{"formula": "Bi12Ge0.667Sn0.333O20", "sg": "#197", "case": "randomly substituted solid solution", "xc": "HSE06", "computed energy band gap [eV]": 3.58}
{"formula": "chalcopyrite zinc silicon diarsenide", "xc": "M06-SX", "computed energy band gap [eV]": 1.80, "experiment": "band gap 1.7 eV (chalcopyrite, 298 K)"}
{"formula": "cubic Hf3N4", "sg": "I-43d", "case": "+2.4% uniaxial strain along [111]", "xc": "LDA", "computed energy band gap [eV]": 0.91, "experiment": "unstrained Hf3N4 (cubic (c-Hf3N4), I-43d): band gap 1.8 eV"}
{"formula": "BaSr3N2H2", "sg": "#8", "xc": "HSE06", "computed energy band gap [eV]": 2.47}
{"formula": "CaTiGeO5", "sg": "#15", "xc": "DD-r2SCANH with spin-orbit coupling", "computed energy band gap [eV]": 5.39}
{"formula": "DySiO", "sg": "#166", "xc": "HSE06", "remark": "4f levels left out", "computed energy band gap [eV]": 1.16}
{"formula": "CaFeZr2N4", "sg": "#63", "xc": "r2SCAN", "computed energy band gap [eV]": 0.00}
{"formula": "ScZrRu2", "sg": "P4/mmm", "xc": "r2SCAN", "computed energy band gap [eV]": 0.00}
{"formula": "Tl3AgMn2Cl9", "sg": "#164", "xc": "HSE06", "computed energy band gap [eV]": 0.00}
{"formula": "Ga5Al3PSb7", "sg": "#25", "xc": "HSE06", "computed energy band gap [eV]": 0.93}
{"formula": "Y3Mg3CuAu2", "sg": "#189", "xc": "r2SCAN", "computed energy band gap [eV]": 0.00}
{"formula": "C12H12N2O6", "sg": "P-1", "xc": "r2SCAN+rVV10", "computed energy band gap [eV]": 2.99}
{"formula": "TiFePd2", "sg": "#123", "xc": "r2SCAN", "computed energy band gap [eV]": 0.00}
{"formula": "Co(OH)Cl", "sg": "#186", "xc": "HSE06", "computed energy band gap [eV]": 4.56}
{"formula": "Al3BAs4", "sg": "#38", "case": "at the lattice parameters of Al3BP4", "xc": "LDA", "computed energy band gap [eV]": 0.62}
{"formula": "Ti3Pt3Ge2Sn", "sg": "#119", "xc": "HSEsol", "computed energy band gap [eV]": 1.45}
{"formula": "CsGa(SeO3)2", "sg": "#12", "xc": "r2SCAN", "computed energy band gap [eV]": 4.71}
{"formula": "ditantalum silicide (Ta2Si)", "sg": "#164", "case": "(10-10) in-plane biaxial strain of -2%", "xc": "HSE06", "computed energy band gap [eV]": 0.00, "experiment": "unstrained Ta2Si (I4/mcm): band gap 0 eV (metallic, no gap)"}
{"formula": "α-Al2O3", "sg": "R-3c", "xc": "HSE06", "computed energy band gap [eV]": 8.10, "experiment": "band gap 8.8 eV"}
{"formula": "high-temperature barium metagermanate", "xc": "HSE06", "computed energy band gap [eV]": 5.54}
{"formula": "Tl2Cu2Zr3S8", "sg": "C2/m", "xc": "HSE06", "computed energy band gap [eV]": 1.65}
{"formula": "MgZn2S3", "sg": "R3m", "xc": "PBEsol", "computed energy band gap [eV]": 2.32}
{"formula": "HgGeTeO6", "sg": "P312", "xc": "LDA", "computed energy band gap [eV]": 0.66}
{"formula": "YPd7Ga2", "sg": "#139", "xc": "r2SCAN", "computed energy band gap [eV]": 0.00}